r2SCAN+D3(BJ) run on TiPdIn in P63/mmc, (10-10) surface, 12.0 Å film finished: work function φ = 4.8 eV
PBEsol run on YNbO4 in Cmc21, on the lattice of LaNbO4 finished: softest optical mode frequency at q = 0 (negative if unstable) = -25.48 1/cm, ε∞ (isotropic average) = 5.176, mean long-wavelength refractive index = 2.275
r2SCAN + spin-orbit coupling run on olivine-type Li2ZnI4 finished: r2SCAN band gap with spin-orbit coupling = 3.37 eV
r2SCAN run on CaPdCd in No. 62 finished: N_3d(EF) of Ca in states/(eV·Ca atom) = 0.35, N_4d(EF) of Pd in states/(eV·Pd atom) = 0.11, N_4d(EF) of Cd in states/(eV·Cd atom) = 0.007
r2SCAN run on EuPO4 in No. 14 finished: unit-cell parameter a = 6.367 Å, lattice parameter b = 6.914 Å, cell parameter along the c axis = 8.053 Å, β angle = 126.39 °; vs experiment: b = 6.864 Å (powder X-ray diffraction, on the paper's own axes)
r2SCAN run on Na4BiInO6 in No. 5 finished: energy above hull (E_hull) = 0.0 meV per atom, cohesive energy Ec = 3.84 eV atom⁻¹, mass per unit volume = 5.61 g/cm^3, formation energy with SOC = -1.629 eV atom⁻¹
an optimally tuned hybrid (PBE-based) run on CsCdAs in No. 129 finished: SR exact-exchange weight from optimal tuning = 21.3 %, spread of the Wannier function used for tuning = 4.64 Å²
r2SCAN run on Sr3OSe2 in No. 164 finished: V/N = 26 Å³ per atom